Calculated properties

Compound & Space group & System & Theory & Remark & Result & measured \\
\hline
orthorhombic HfGe$_2$(010) deposited on orthorhombic Sr$_3$Sn$_2$O$_7$(100) & - & - & r2SCAN+rVV10 with HSE06 band edges & this method failed a lab check: a barrier's change between two metals on one substrate & n-type Schottky barrier 0.27 eV; p-type Schottky barrier 3.86 eV & - \\
trigonal InPbCsCl$_6$ & P312 & - & HSE06 & - & calculated lowest direct bandgap 4.77 eV; calculated band gap including spin-orbit coupling 4.50 eV; calculated direct band gap with SOC 4.64 eV & - \\
monoclinic Al$_2$Ca$_3$As$_4$ & C2/c & Ca-site Tm (Tm$_{\mathrm{Ca}}$), site 4e at 0 0.1 0.25, in the growth that favours it most & r2SCAN with HSE06 band edges & - & ΔH$_f$ (E$_F$ = E$_{VBM}$ + E$_g$/2) 0.70 eV & - \\
tetragonal NiPtCo$_2$ & I4/mmm & (100)-oriented surface, 3.6 Å film & PBEsol & - & degree of spin polarisation around E$_F$ -77.01 %; largest single-site spin moment (m$_{max}$) 1.967 μB & - \\
trigonal VNbC & P3m1 & - & r2SCAN & metallic, and in good metals electrons carry most of the heat & electronic thermal conductivity κ$_e$ at 300 K estimated using the Wiedemann-Franz law 26 W/m-K; ratio of bulk modulus to shear modulus 2.82; v$_l$ 6.97 km/s; sound velocity v$_T$ (shear mode) 3.42 km/s; mean sound velocity v$_m$ 3.84 km/s; θ$_D$ 493 K; glass limit of κ$_{lat}$ 1.4 W/m-K & - \\
tetragonal Zn$_2$Ag$_2$Sr & P4/nmm & - & r2SCAN & - & interband part of Im ε(ω) at a photon energy of 0.5 eV 64; interband part of Im ε(ω) at a photon energy of 0.75 eV 44; interband part of Im ε(ω) at a photon energy of 1 eV 32; interband part of Im ε(ω) at a photon energy of 1.25 eV 30; interband part of Im ε(ω) at a photon energy of 1.5 eV 21; interband part of Im ε(ω) at a photon energy of 2 eV 11 & - \\
SO2 & Aea2 & - & B1WC & - & calculated lowest direct band-gap energy E$_{dir}$ 5.005 eV; optical transition energy (median) 11.17 eV & - \\
C₃H₄AgN₃ & #33 & - & r2SCAN+rVV10 & - & K 24.2 GPa & - \\
HfTa5Mo6 & Immm & - & r2SCAN & - & interband part of Im ε(ω) at a photon energy of 0.5 eV 56; interband part of Im ε(ω) at a photon energy of 0.75 eV 35; interband part of Im ε(ω) at a photon energy of 1 eV 30; interband part of Im ε(ω) at a photon energy of 1.25 eV 30; interband part of Im ε(ω) at a photon energy of 1.5 eV 14; interband part of Im ε(ω) at a photon energy of 2 eV 14 & - \\
Nb8Si & C2/m & - & PET-MAD, harmonic, on a structure that the potential relaxed and DFT didn't & - & lowest zone-center optical phonon frequency (MLIP, imaginary shown as negative) 30 cm^-1; highest Γ-point phonon frequency without LO-TO splitting (machine-learning potential) 384 cm^-1; minimum phonon frequency over cell-doubling q-points with a machine-learned interatomic potential (negative values denote imaginary frequencies) 10 cm^-1; imaginary soft-mode frequency from an ML potential (most negative value, 0 if none) 0 cm^-1; highest phonon wavenumber calculated with a machine-learning force field 387 cm^-1; mean phonon frequency ⟨ω⟩ (MLIP) 171 cm^-1 & - \\
monoclinic TiHf$_5$N$_5$ & C2/m & - & r2SCAN & - & interband part of Im ε(ω) at a photon energy of 3 eV 9.1; interband part of Im ε(ω) at a photon energy of 5 eV 4.9 & - \\
monoclinic Sc$_4$PAsSb$_2$ & P2/m & - & PET-OMat-S (machine-learned potential) & - & Voigt–Reuss–Hill shear modulus 39.37 GPa; modulus of elasticity (Hill average) 100.8 GPa; ν$_{VRH}$ 0.280; longitudinal wave velocity of the polycrystalline aggregate 5.130 km/s; polycrystalline transverse sound velocity 2.836 km/s; Debye temperature from elastic wave velocities 333.5 K & - \\
monoclinic Ag$_4$Rb$_2$S$_3$ & C2/m & missing Ag atom (v$_{\mathrm{Ag}}$), site 4i at 0.49 0 0.63, in the growth that favours it most & r2SCAN with HSE06 band edges & - & ΔH$_f$ (E$_F$ = E$_{VBM}$ + E$_g$/2) 0.02 eV & - \\
orthorhombic Au$_2$YLa & Amm2 & - & r2SCAN & - & reflectance (λ = 450 nm) 44 %; reflectance (λ = 550 nm) 59 %; reflectance (λ = 633 nm) 63 %; reflectance (λ = 650 nm) 64 % & - \\
orthorhombic tricalcium disilicate (Ca$_3$Si$_2$O$_7$) & Ima2 & - & r2SCAN & - & highest polar longitudinal optical phonon frequency 1075 cm^-1 & - \\
triclinic C$_{14}$H$_{14}$ClN & P$\bar{1}$ & - & r2SCAN+rVV10 & - & modulus of rigidity 5.4 GPa; elastic modulus (E) 14.2 GPa; Poisson's ratio σ 0.30; volumetric mass density 1.43 g cm⁻³; K 11.6 GPa; A$_U$ 3.1 & - \\
CuFeO2 & P42/mmc & - & HSE06 & - & net magnetic moment μ 0.00 μB per atom & CuFeO2 (delafossite, rhombohedral, R-3m): saturation moment per atom 1.25 μB (powder, in a saturating field, 8 K, pulsed-field magnetization) \\
hexagonal Au$_4$AgY & P6/mmm & - & r2SCAN & - & volume 19.7 Å^3/atom & - \\
Mg3In12Sn & P4/mmm & - & r2SCAN & - & unscreened Drude plasma energy 7.16 eV; lowest principal unscreened plasma frequency 6.70 eV; lowest plasmon energy ħω_pl 11.38 eV; plasmonic figure of merit −ε′/ε″ at 633 nm 2.9; solar absorptance of an opaque sample 10 %; visible light transmittance of a 10 nm film 14 % & - \\
monoclinic Ag$_2$ZnS$_4$C$_4$N$_4$ & C2/c & - & r2SCAN & - & 44 component of the elastic stiffness tensor in Voigt notation 4.0 GPa; 55 component of the elastic stiffness tensor in Voigt notation 6.2 GPa; 66 component of the elastic stiffness tensor in Voigt notation 10.5 GPa; 15 component of the elastic stiffness tensor in Voigt notation -1.4 GPa; 25 component of the elastic stiffness tensor in Voigt notation -1.5 GPa; 35 component of the elastic stiffness tensor in Voigt notation -0.4 GPa & - \\
Nb6GaC4 & P63/mmc & - & r2SCAN & - & net magnetic moment μ 0.00 μB per atom & - \\
tetragonal AuIr$_4$Ta$_5$ & P4/mmm & - & r2SCAN & - & ⟨ε$_2$^inter⟩ (800–2500 nm) 27 & - \\
tetragonal ZnAu$_3$La$_2$Ge$_4$ & P$\bar{4}$m2 & - & r2SCAN & - & enthalpy of formation -0.63 eV/atom & - \\
hexagonal AlMn$_3$Hf$_2$ & P6$_3$/mmc & - & r2SCAN & - & volume 16.2 Å^3/atom & - \\
triclinic AgBa$_{18}$N$_6$F$_{17}$ & P1 & - & a fit to the RPA's screening (on r2SCAN's bands) & - & inverse screening length μ 1.21 Å⁻¹ & - \\
tetragonal InPt$_2$Sc$_3$ & P4/mmm & (101)-oriented surface, 9.4 Å film & vdW-DF2 & - & vacuum work function 4.19 eV & - \\
monoclinic C$_{16}$H$_{13}$ClOS & Cc & - & r2SCAN+rVV10 & - & calculated lowest direct bandgap 1.84 eV & - \\
half-Heusler SnAlLi & - & - & HSE06 & - & calculated lowest direct bandgap 1.73 eV; calculated band gap including spin-orbit coupling 0.31 eV; calculated direct band gap with SOC 1.58 eV & - \\
tetragonal CrCu$_2$Rb$_2$S$_4$ & P4$_2$/mcm & - & r2SCAN & - & distance to the convex hull 0.0 meV atom⁻¹; energy of cohesion 3.67 eV/atom; volumetric mass density 3.87 g cm⁻³ & - \\
potassium permanganate & Pnma, #62 & - & r2SCAN & - & average Bader volume of K 19.1 Å^3; average Bader volume of Mn 7.0 Å^3; average Bader volume of O 17.0 Å^3 & - \\
rhombohedral Hf$_{12}$Mg$_3$YC$_4$N$_{12}$ & R$\bar{3}$m & - & r2SCAN & - & volume 11.8 Å^3/atom & - \\
orthorhombic MgCa$_4$S$_5$ & Immm & - & r2SCAN & - & 44 component of the elastic stiffness tensor in Voigt notation 37.7 GPa; 55 component of the elastic stiffness tensor in Voigt notation 51.3 GPa; 66 component of the elastic stiffness tensor in Voigt notation 38.1 GPa & - \\